[r2SCAN with HSE06 band edges] 10H-silicon carbide (space group P3m1), substitutional phosphorus impurity at the silicon site (P_Si), site 1c at 2/3 1/3 0.7, in the growth that favours it most: E_form (E_F at midgap) = 0.08 eV
[r2SCAN + spin-orbit coupling] sodium germanate (space group Cmc21), mobile electrons: absolute Seebeck coefficient S(T = 300 K) at doping level N = 1e+18 cm⁻³ = -386 μV K⁻¹, absolute Seebeck coefficient S(T = 300 K) at doping level N = 1e+19 cm⁻³ = -197 μV K⁻¹, absolute Seebeck coefficient S(T = 300 K) at doping level N = 1e+20 cm⁻³ = -61 μV K⁻¹
[DFT-r2SCAN] platinum disulfide (space group Fd-3m) (remark: without LO-TO splitting): highest phonon wavenumber at q = 0 (without LO–TO splitting) = 353 1/cm [measured: PtS2 (P-3m1): highest zone-centre phonon = 343 cm⁻¹ (film, Raman)]
[r2SCAN with HSE06 band edges] ordered Cd0.2Zn0.8Se (space group I-4m2), native selenium interstitial (Se_i): ZPL (e⁻ capture at q = +1) = 1.84 eV, structural relaxation energy after a defect of charge +1 captures an electron = 0.23 eV, mean phonon energy E_ph for capture of an electron by the +1 charge state = 24 meV, lower bound on the Huang–Rhys factor S for electron capture in charge state +1 = 9.4, classical energy barrier to non-radiative electron capture by the defect in charge state +1 = 2.87 eV, luminescence peak if a centre of charge +1 captures an electron radiatively = 1.62 eV
[DFT-r2SCAN] YbIrSb (space group Pnma): occupied Sb 5s band center relative to the Fermi level = -10.39 eV, number of electrons in occupied 5p states per Sb atom = 3.3, occupied Sb 5p band center relative to the Fermi level = -4.00 eV
[HISS] C8H6Se2 (space group P21/c), at 6 GPa: calculated bandgap energy = 2.92 eV
[rSCAN] AsSeCl (space group P3m1), nanosheet, 1 layer (remark: doubtful): E_vac − E_CBM = 4.14 eV
[DFT-r2SCAN] Pd3Be/amorphous ZrO2 gate stack (remark: a learned potential made the glass): metal work function after separation from the dielectric = 4.647 eV, W_sep (unrelaxed) = 1.528 J m⁻²
[r2SCAN+rVV10] Na2ZrGeTe4 (space group P2/m): electron effective mass along the b axis = 0.19 mₑ, effective mass of electrons in the [101] direction = 0.81 mₑ, effective electron mass at 2° to the [10−1] direction = 13 mₑ
[r2SCAN + spin-orbit coupling] K2NaInP2 (space group Ibam): Seebeck coefficient S (undoped, DOS scattering, 900 K) = -886 μV K⁻¹
[r2SCAN+rVV10] ordered Sr0.25Ca0.75Se (space group Pm-3m): net spin moment = 0.00 Bohr magnetons per atom
[r2SCAN with HSE06 band edges] Ge(111) contacted by YRh (remark: this method failed its lab check): Schottky barrier height for electrons = 0.39 eV, Schottky barrier height for holes = 0.27 eV
[DFT-r2SCAN] Y2In2Ga (space group C2/m): reflectivity for light of wavelength 450 nm = 49 %, reflectivity for light of wavelength 550 nm = 53 %, reflectivity for light of wavelength 633 nm = 52 %, reflectivity for light of wavelength 650 nm = 51 %
[r2SCAN+rVV10] NaCa2ScTe4 (space group P2/m): E_hull = 63 meV/atom, energy of cohesion = 4.08 eV/atom, volumetric mass density = 4.59 g/cc, E_form (SOC) = -1.597 eV/atom
[r2SCAN+rVV10] Cs2UO2Se2 (space group C2/m), at 600 K: κ_ph ∥ a = 0.67 W/mK, LTC along the b-axis = 1.0 W/mK, lattice part of the thermal conductivity along c = 0.52 W/mK
[DFT-r2SCAN] BaAl2Sb2O7 (space group R32): single-crystal elastic constant C11 = 124 GPa, single-crystal elastic constant C12 = 56.5 GPa, single-crystal elastic constant C13 = 31.7 GPa, single-crystal elastic constant C33 = 83.2 GPa, single-crystal elastic constant C44 = 14.9 GPa, single-crystal elastic constant C14 = 2.1 GPa
[DFT-HSE06] CdBeTe2 (space group Pna21), carriers: holes: minimum effective mass of holes over all directions at the HSE06 level = 0.33 mₑ, HSE06-calculated hole mass m_h along the highest-mass direction = 1.00 mₑ, assured hole DOS mass m_dh calculated with the HSE06 hybrid functional = 0.45 mₑ, valence-band N_v*K* at the HSE06 level = 0.9, assured p-type complexity factor at the HSE06 level = 0.9, minimum same-k energy spacing between the topmost valence band and the next near the valence band maximum in HSE06 = 0.06 eV
[r2SCAN shifted to the HSE06 gap + spin-orbit coupling] Cs3LaBi2S6 (space group C2/m): index of refraction at 589 nm for light polarized perpendicular to the ab-plane = 2.71, refractive index along the b axis at 589 nm = 3.01, refractive index along the a axis at 589 nm = 3.01
[r2SCAN + spin-orbit coupling] C10H8FeN4O2 (space group P-1): valence-band spin splitting = 0.00 meV, VB spin-splitting coefficient α = 0.00 eV Å, spin-orbit-induced spin splitting in the conduction band = 0.00 meV, spin-splitting strength α in the conduction band = 0.00 eV Å
[r2SCAN+rVV10 shifted to the HSE06 gap] C5H3N3O2 (space group P21/c): energy at which direct absorption first reaches 1 per micrometre = 4.11 eV, calculated absorption onset relative to the band gap = 0.00 eV, energy at which direct absorption first reaches 10 per micrometre = 4.48 eV, α_direct at λ = 589 nm = 0.00 per μm, ideal solar conversion efficiency of a 0.5 micron thick PV cell without phonon-assisted absorption = 0.0 %
[DFT-r2SCAN] Ga3Al3As4Sb2 (space group P3m1): lattice parameter a = 4.132 angstrom, c = 20.26 angstrom
[r2SCAN+rVV10 shifted to the HSE06 gap] C14H15N3 (space group P-1): principal refractive index at 589 nm (33° from b) = 1.65, principal refractive index at 589 nm (24° from a) = 2.02, refractive index at 47° from [001] at a wavelength of 589 nm = 2.23
[r2SCAN+rVV10] BaLaCuSe3 (space group Pnma): principal EFG component V_zz at the Ba site = 2.05 ×10²¹ V/m², EFG asymmetry parameter η at the Ba site = 0.84, Ba quadrupolar coupling constant C_Q (absolute value) = 11.7 MHz, highest Ba NQR frequency = 6.52 MHz, principal EFG component V_zz at the La site = 3.58 ×10²¹ V/m², EFG asymmetry parameter η at the La site = 0.26
[DFT-r2SCAN] Cu2RhO2(SeO4) (space group C2/c): net magnetization = 0.11 T, Fermi-level spin polarization = -100 %